HfMnN2 (space group P2/c) was studied in r2SCAN, where its volume per atom equals 11.5 Å³/atom.

AsLiO7P2 (space group P1) (spin-unpolarized) was studied in r2SCAN, where its volume per atom equals 11.9 Å³/atom.

rock-salt SeSr was studied in PBE, where its volume per atom equals 31.2 Å³/atom. Measurements on SeSr (Fm-3m) find a volume of 30.23 Å³/atom (diffraction).

Within r2SCAN, Sc2InGaN4 (space group Cmmm) is found to have a volume per atom of 11.3 Å³/atom.

Bi3GeS7Sb (space group P3m1) was studied in optB88-vdW, where its volume per atom equals 25.2 Å³/atom.

Within r2SCAN+rVV10, SeCl2 (space group C2) is found to have a volume per atom of 27.1 Å³/atom.

Within r2SCAN, Ti2MnCu (space group P4/nmm) is found to have a volume per atom of 13.7 Å³/atom.

Within EAM (force field), MoNiTiW (space group F-43m) is found to have a volume per atom of 15.3 Å³/atom.

Within r2SCAN, CaCsO4Ta (space group I-4) is found to have a volume per atom of 25.7 Å³/atom.

Within rSCAN, CaZnSe2 (space group P3m1) is found to have a volume per atom of 28.6 Å³/atom.

Within r2SCAN, hcp Y is found to have a volume per atom of 33.5 Å³/atom. As measured, Y (P63/mmc) has a volume of 33.01 Å³/atom (diffraction).

antifluorite Mg2Si ([001] axis strained uniaxially by +3%) was studied in PBE, where its volume per atom equals 21.9 Å³/atom. When unstrained Mg2Si (Fm-3m) is measured, the volume is 21.34 Å³/atom (diffraction).